DFT results

Calculations on magnesium germanium nitride (MgGeN2) (space group R-3m) with HSE06@PBE yield a calculated min. direct gap of 4.106 eV. Experiment gives MgGeN2 (Pna21) a band gap of 4.28 eV (film, optical transmittance). Calculations on rutile-type osmium(IV) oxide with DFT (r2SCAN) yield a phonon-limited in-plane resistivity ρ_ab at 300 K of 17.44 μΩ·cm, a phonon-limited electrical resistivity ρ_c at 300 K of 23.19 μΩ·cm, an electron-phonon coupling constant λ of 0.320 and an electron mean free path λ (300 K) of 10.68 nm. When it is measured, the resistivity is 22.4 μΩ cm (single crystal, 295 K) and the resistivity is 30.7 μΩ cm (295 K). Calculations on In1 Li2 Mg2 (space group R3m) (pH: 7) with a Pourbaix diagram (r2SCAN, with tabulated energies of ions and oxides) yield a Pourbaix decomposition energy at pH 7 and 0 V of 2.82 eV atom⁻¹, an atomic fraction lost to dissolution or gas evolution at pH 7 and 0 V (excluding O and H) of 80 % and a volume ratio of oxygen-containing solid products to the parent phase at pH 7 and 0 V of 0.6. With r2SCAN+D3(BJ), we obtain for α′-Ag3In (space group Pm-3m) (at 2.5 GPa) a mean Fermi speed of 13.02 10⁵ m/s. With r2SCAN+rVV10, we obtain for Cr1 Fe1 Mn3 S5 (space group C2221) a D_calc of 3.56 g/cm3, an energy relative to competing phases of 107 meV/atom and an energy of cohesion of 4.33 eV atom⁻¹. With DFT (r2SCAN), we obtain for Ca2 Li1 O4 Sc1 (space group C2) a volume of 12.0 A^3/atom. Calculations on M'-yttrium orthotantalate (space group P2/c) with a calculation of effective masses (r2SCAN on HSE06's structure, without spin-orbit coupling) yield a m_h* along the lightest direction of 1.41 m0, a m_h* along the heaviest direction of 5.62 m0, an energy separation between the highest and second-highest valence bands at the VBM k-point of 0.14 eV, a minimum energy separation to the next conduction band for states near the CBM of 0.12 eV, a smallest energy separation to the next band among states near the valence band maximum of 0.08 eV and an energy of the lowest opposite-spin conduction state above the conduction band minimum of 0.00 eV. With RPBE, we obtain for cubic cadmium(II) selenide (space group F-43m) (-0.5% biaxial strain in the (001) plane) a volume of 31.0 A^3/atom. Experiment gives unstrained CdSe (P63mc) a volume of 28.05 Å³/atom (diffraction). With hybrid DFT (HSE06), we obtain for F7 Pb1 Ta1 (space group P21/m) a volume of 14.0 A^3/atom. Calculations on TaCrSi (space group Pnma) (no spin) with DFT (r2SCAN) yield a bulk modulus K of 237 GPa. With DFT (r2SCAN), we obtain for CeIr4B4 (space group P42/n) a heat of formation of -0.63 eV atom⁻¹. Calculations on a (010)-oriented orthorhombic platinum monosilicide surface (7.3 Å film) with DFT (PBE) yield a WF of 4.87 eV. In the lab, PtSi (Pnma) shows a work function of 5.4 eV (300 K).